cubic gallium nitride, biaxially strained by -3% in the (110) plane / Stillinger-Weber (force field) / average volume per atom 11 Å³ per atom [experiment: unstrained GaN (P63mc): volume 11.52 Å³/atom (diffraction)]
PbZn₂Co₃ (P3̄m1) / DFT-r2SCAN / average volume per atom 13 Å³ per atom
C₆H₈N₃O₉PPb (P1̄) / r2SCAN+rVV10 / average volume per atom 11 Å³ per atom [experiment: volume 11.02 Å³/atom (213 K, diffraction)]
MnNbC₂ (R3̄m) / DFT-r2SCAN / average volume per atom 10 Å³ per atom